Simulation summary

[PET-OMAD-S (machine-learned potential)] Ti2NbAl9 (space group P-3m1): αV/3 (300 K) = 12.59 ppm/K, Gruneisen gamma at 300 K = 1.637, isobaric heat capacity at 300 K = 272.8 J/(mol K), entropy S at T = 298.15 K = 298.2 J/(mol K)
[PET-OMAD-S (machine-learned potential)] Co2SiGe3 (space group Pn-3m): αV/3 (300 K) = 13.98 ppm/K, Gruneisen gamma at 300 K = 2.338, isobaric heat capacity at 300 K = 141.48 J/(mol K), entropy S at T = 298.15 K = 169.62 J/(mol K)
[r2SCAN] Cu2InScO4 (space group P2/m): αV/3 (300 K) = 3.220 ppm/K, Gruneisen gamma at 300 K = 0.525, isobaric heat capacity at 300 K = 159.36 J/(mol K), entropy S at T = 298.15 K = 183.92 J/(mol K)
[PET-OMAD-S (machine-learned potential)] antiperovskite Ti3InC (space group Pm-3m): αV/3 (300 K) = 7.552 ppm/K, Gruneisen gamma at 300 K = 1.413, isobaric heat capacity at 300 K = 105.95 J/(mol K), entropy S at T = 298.15 K = 121.70 J/(mol K)
[r2SCAN] SiTe2 (space group I-42d): αV/3 (300 K) = 9.187 ppm/K, Gruneisen gamma at 300 K = 0.425, isobaric heat capacity at 300 K = 69.24 J/(mol K), entropy S at T = 298.15 K = 119.19 J/(mol K)
[r2SCAN] TiGaN2 (space group P4/mmm): αV/3 (300 K) = 9.951 ppm/K, Gruneisen gamma at 300 K = 2.115, isobaric heat capacity at 300 K = 80.44 J/(mol K), entropy S at T = 298.15 K = 74.28 J/(mol K)
[r2SCAN] InBiO4 (space group Cmmm): αV/3 (300 K) = 3.836 ppm/K, Gruneisen gamma at 300 K = 0.717, isobaric heat capacity at 300 K = 118.74 J/(mol K), entropy S at T = 298.15 K = 132.12 J/(mol K)
[PBEsol] Ti4Ni3PtGe4 (space group P-43m): αV/3 (300 K) = 7.772 ppm/K, Gruneisen gamma at 300 K = 1.526, isobaric heat capacity at 300 K = 275.4 J/(mol K), entropy S at T = 298.15 K = 322.6 J/(mol K)
[PBEsol] CsCl-type RuGa: αV/3 (300 K) = 10.32 ppm/K, Gruneisen gamma at 300 K = 2.350, isobaric heat capacity at 300 K = 49.22 J/(mol K), entropy S at T = 298.15 K = 65.50 J/(mol K)
[PBEsol] B2AsP (space group P-4m2): αV/3 (300 K) = 3.426 ppm/K, Gruneisen gamma at 300 K = 0.755, isobaric heat capacity at 300 K = 63.92 J/(mol K), entropy S at T = 298.15 K = 51.24 J/(mol K)
[PBEsol] beta-GaN: αV/3 (300 K) = 3.893 ppm/K, Gruneisen gamma at 300 K = 0.848, isobaric heat capacity at 300 K = 35.60 J/(mol K), entropy S at T = 298.15 K = 32.80 J/(mol K) [experiment: GaN (P63mc): linear thermal expansion coefficient 5.6 10⁻⁶/K (single crystal, substrate), standard entropy 36.5 J/(mol K) (powder, 298 K, heat-capacity calorimetry); GaN (wurtzite, P63mc): heat capacity 35.3 J/(mol K) (300 K)]
[PET-OMAD-S (machine-learned potential)] B1 CdSe: αV/3 (300 K) = 28.20 ppm/K, Gruneisen gamma at 300 K = 3.074, isobaric heat capacity at 300 K = 52.70 J/(mol K), entropy S at T = 298.15 K = 91.46 J/(mol K) [experiment: CdSe (P63mc): linear thermal expansion coefficient 3.8 10⁻⁶/K (300 K), heat capacity 49.8 J/(mol K) (300 K); CdSe (α, P63mc): standard entropy 86.5 J/(mol K) (298 K)]
[r2SCAN] Mg2SiGeAs4 (space group I-4): αV/3 (300 K) = 4.511 ppm/K, Gruneisen gamma at 300 K = 0.543, isobaric heat capacity at 300 K = 180.88 J/(mol K), entropy S at T = 298.15 K = 240.80 J/(mol K)
[PBEsol] half-Heusler ScPtSb (space group F-43m): αV/3 (300 K) = 8.584 ppm/K, Gruneisen gamma at 300 K = 1.736, isobaric heat capacity at 300 K = 71.67 J/(mol K), entropy S at T = 298.15 K = 103.14 J/(mol K)
[PBEsol] Li9BiSb2 (space group Immm): αV/3 (300 K) = 33.09 ppm/K, Gruneisen gamma at 300 K = 1.553, isobaric heat capacity at 300 K = 276.5 J/(mol K), entropy S at T = 298.15 K = 338.2 J/(mol K)
[r2SCAN] Sc2RuIr (space group P4/mmm): αV/3 (300 K) = 7.981 ppm/K, Gruneisen gamma at 300 K = 1.690, isobaric heat capacity at 300 K = 95.12 J/(mol K), entropy S at T = 298.15 K = 123.36 J/(mol K)
[PET-OMAD-S (machine-learned potential)] PbHfO3 (space group R3c): αV/3 (300 K) = 6.679 ppm/K, Gruneisen gamma at 300 K = 0.933, isobaric heat capacity at 300 K = 106.35 J/(mol K), entropy S at T = 298.15 K = 145.70 J/(mol K)
[PBEsol] L12 Pd3Pb: αV/3 (300 K) = 12.99 ppm/K, Gruneisen gamma at 300 K = 2.533, isobaric heat capacity at 300 K = 100.36 J/(mol K), entropy S at T = 298.15 K = 163.28 J/(mol K)
[PBEsol] Mg2AlB6 (space group R-3m): αV/3 (300 K) = 8.212 ppm/K, Gruneisen gamma at 300 K = 1.388, isobaric heat capacity at 300 K = 143.46 J/(mol K), entropy S at T = 298.15 K = 99.81 J/(mol K)
[PET-OMAD-S (machine-learned potential)] Ru (space group Fm-3m): αV/3 (300 K) = 7.383 ppm/K, Gruneisen gamma at 300 K = 2.480, isobaric heat capacity at 300 K = 23.89 J/(mol K), entropy S at T = 298.15 K = 30.33 J/(mol K) [experiment: Ru (P63/mmc): linear thermal expansion coefficient 6.4 10⁻⁶/K (298 K); Ru (hcp, P63/mmc): heat capacity 24.1 J/(mol K) (at 0 or 20 C, source inconsistent), standard entropy 28.614 J/(mol K) (298.15 K)]
[PBEsol] wurtzite BeTe (space group P63mc): αV/3 (300 K) = 7.341 ppm/K, Gruneisen gamma at 300 K = 0.858, isobaric heat capacity at 300 K = 41.30 J/(mol K), entropy S at T = 298.15 K = 53.00 J/(mol K) [experiment: BeTe (zinc blende, F-43m): linear thermal expansion coefficient 7.66 10⁻⁶/K (300 K)]
[PBEsol] ZrSiS (space group P4/nmm): αV/3 (300 K) = 7.671 ppm/K, Gruneisen gamma at 300 K = 1.469, isobaric heat capacity at 300 K = 66.21 J/(mol K), entropy S at T = 298.15 K = 68.46 J/(mol K)
[PET-OMAD-S (machine-learned potential)] merenskyite (PdTe2): αV/3 (300 K) = 14.69 ppm/K, Gruneisen gamma at 300 K = 1.946, isobaric heat capacity at 300 K = 74.52 J/(mol K), entropy S at T = 298.15 K = 124.11 J/(mol K) [experiment: linear thermal expansion coefficient 30 10⁻⁶/K (Cd(OH)2 (C6) type, along c, 293 to 557 K, high-temperature X-ray diffraction), heat capacity 18.31 cal/(mol K) (298 K), standard entropy 126.6 J/(mol K) (merenskyite, 298.15 K)]
[LDA] Fe (space group Fm-3m) (remark: doubtful): αV/3 (300 K) = 8.532 ppm/K, Gruneisen gamma at 300 K = 2.152, isobaric heat capacity at 300 K = 24.10 J/(mol K), entropy S at T = 298.15 K = 25.72 J/(mol K) [experiment: Fe (Fe I, Im-3m): Grüneisen parameter 1.68; Fe (Im-3m): heat capacity 25.2 J/(mol K) (298 K); Fe (bcc, Im-3m): linear thermal expansion coefficient 12.3 10⁻⁶/K (293 to 473 K); Fe (α, Im-3m): standard entropy 6.52 cal/(mol K) (298 K)]
[PBEsol] NaCl-type CaSe: αV/3 (300 K) = 14.68 ppm/K, Gruneisen gamma at 300 K = 1.470, isobaric heat capacity at 300 K = 48.48 J/(mol K), entropy S at T = 298.15 K = 69.62 J/(mol K) [experiment: heat capacity 11.5 cal/(mol K) (298.15 K), standard entropy 69.1 J/(mol K) (298 K)]
[LDA] ZnSe: αV/3 (300 K) = 6.572 ppm/K, Gruneisen gamma at 300 K = 0.782, isobaric heat capacity at 300 K = 47.32 J/(mol K), entropy S at T = 298.15 K = 70.88 J/(mol K) [experiment: linear thermal expansion coefficient 7 10⁻⁶/K (298 K, approximate value), Grüneisen parameter 0.75 (high-temperature value, thermal expansion), heat capacity 49 J/(mol K) (polycrystal, CVD), standard entropy 16.8 cal/(mol K) (298 K)]
[PET-OMAD-S (machine-learned potential)] Li2TaNbO6 (space group R3): αV/3 (300 K) = 11.12 ppm/K, Gruneisen gamma at 300 K = 1.304, isobaric heat capacity at 300 K = 193.7 J/(mol K), entropy S at T = 298.15 K = 180.8 J/(mol K)
[PET-OMAD-S (machine-learned potential)] half-Heusler TiRhSb (space group F-43m): αV/3 (300 K) = 8.773 ppm/K, Gruneisen gamma at 300 K = 1.762, isobaric heat capacity at 300 K = 70.89 J/(mol K), entropy S at T = 298.15 K = 93.69 J/(mol K)
[r2SCAN] GaP: αV/3 (300 K) = 4.929 ppm/K, Gruneisen gamma at 300 K = 0.735, isobaric heat capacity at 300 K = 43.50 J/(mol K), entropy S at T = 298.15 K = 50.88 J/(mol K) [experiment: linear thermal expansion coefficient 5.3 10⁻⁶/K (zincblende, single crystal, 300 K, n-type, 1-8e16 cm-3), Grüneisen parameter 0.76 (high-temperature value, thermal expansion), heat capacity 44.2 J/(mol K) (300 K), standard entropy 12.5 cal/(mol K) (298 K)]
[r2SCAN] Nb3Ir (space group Pm-3n): αV/3 (300 K) = 5.343 ppm/K, Gruneisen gamma at 300 K = 1.611, isobaric heat capacity at 300 K = 96.72 J/(mol K), entropy S at T = 298.15 K = 131.80 J/(mol K)
[PET-OMAD-S (machine-learned potential)] B2 ScRu (space group Pm-3m): αV/3 (300 K) = 8.918 ppm/K, Gruneisen gamma at 300 K = 1.542, isobaric heat capacity at 300 K = 47.28 J/(mol K), entropy S at T = 298.15 K = 61.94 J/(mol K)
[PBEsol] SrCd (space group Pm-3m): αV/3 (300 K) = 21.54 ppm/K, Gruneisen gamma at 300 K = 1.393, isobaric heat capacity at 300 K = 51.52 J/(mol K), entropy S at T = 298.15 K = 102.44 J/(mol K)